DFT results

optB88-vdW predicts that MnFe₄Pt₃Ni₄ (Pmmm) (remark: doubtful: it includes the strain energy of another functional's geometry) has a formation energy per atom of -0.14 eV per atom.
PBE+D3 predicts that monoclinic nickel diphosphide (remark: D3 may have made this false) has a formation energy per atom of -0.44 eV per atom. Measurements on NiP2 (C2/c) find a formation enthalpy of -129 kJ/mol (powder, thermochemical tables).